Computed values

chalcopyrite zinc germanium arsenide by r2SCAN with independent particles and r2SCAN's gap, at long wavelengths => static birefringence Δn (IPA) 0.052, n(0) (IPA) 3.73; vs observed: refractive index 3.5 (experimental value quoted from a compilation)
CuAlO2:Mg,Ag ([Mg] = 10^15.7 cm⁻³, [Ag] = 10^16 cm⁻³) grown at 1100 °C (anion share 0.2, Cu share 0.9) by VASP (PBEsol with hybrid band edges) => thermodynamic supersaturation -1.16 eV
CdHgS2 in R3m, no. 160, -1.2% (0001) biaxial strain by r2SCAN meta-GGA => lattice strain perpendicular to the (0001) planes 1.137 %
ZrSnF6 in P2/c by r2SCAN+rVV10 => ρ_calc 5.01 g cm⁻³, energy relative to the most stable decomposition products -6 meV/atom, cohesive energy (E_coh) 5.32 eV/atom; vs observed: ZrSnF6 (phase not stated): density 4.21 g/cm³ (298 K)
Ti3O in Immm, no. 71 by DFT (PBEsol) => formation energy per atom -1.42 eV/atom
Li2HgGeSe4 in Pc by r2SCAN meta-GGA => ρ_calc 4.99 g cm⁻³, energy relative to the most stable decomposition products -5 meV/atom, cohesive energy (E_coh) 2.96 eV/atom; vs observed: Li2HgGeSe4 (orthorhombic, Pmn21): density 5.119 g/cm³ (calculated from X-ray cell)
CuZn(OH)3Cl in P21/m by r2SCAN+rVV10 => mean atomic volume 10.9 Å3/atom
BaSi2B2O8 in P-3, no. 147 by HSE06 hybrid DFT => calculated band gap 7.14 eV
EuReB4 in Cmmm by r2SCAN meta-GGA => largest local moment 6.44 μ_B, net magnetization 1.22 T, absolute DOS spin polarization at EF 69 %, lowest energy among non-FM spin configurations, referenced to FM 18 meV per magnetic atom
Li2CuF4 in P2/c by r2SCAN meta-GGA => mean atomic volume 10.2 Å3/atom
Ti2CSi in Pmn2_1, no. 31, (100) face, 4.5 Å thick film by r2SCAN+rVV10 => density of states within about 0.2 eV of the Fermi energy 0.666 states/eV per atom
Cs3Bi2Br9 in P-3m1 by r2SCAN+rVV10 => ρ_calc 4.82 g cm⁻³, energy relative to the most stable decomposition products -19 meV/atom, cohesive energy (E_coh) 2.91 eV/atom; vs observed: density 4.65 g/cm³
Lu12Ni5Al2 in Imm2, no. 44 by r2SCAN meta-GGA => formation energy per atom -0.32 eV/atom
Mn2RuPd4Pt5 in Cmmm, no. 65 by DFT (PBE) => anisotropy field Ba from DFT-PBE 8.1 T, dimensionless magnetic hardness κ from DFT-PBE 2.27, BH_max limit (DFT-PBE) 122 kJ/m³, magnetization μ_0M (PBE) 0.78 T
KSbS2 in C2/c, no. 15 by r2SCAN+rVV10 => ρ_calc 3.26 g cm⁻³, energy relative to the most stable decomposition products -24 meV/atom, cohesive energy (E_coh) 3.34 eV/atom; vs observed: density 3.19 g/cm³ (direct density measurement)
CaLu2O4 in Fd-3m, no. 227 by PBEsol, quasi-harmonic to first order => orientationally averaged linear TEC α at T = 300 K (GGA-PBEsol) 6.7 ppm/K, mean linear CTE (300–1000 K, PBEsol) 7.9 ppm/K, PBEsol Grüneisen parameter γ at 300 K 1.09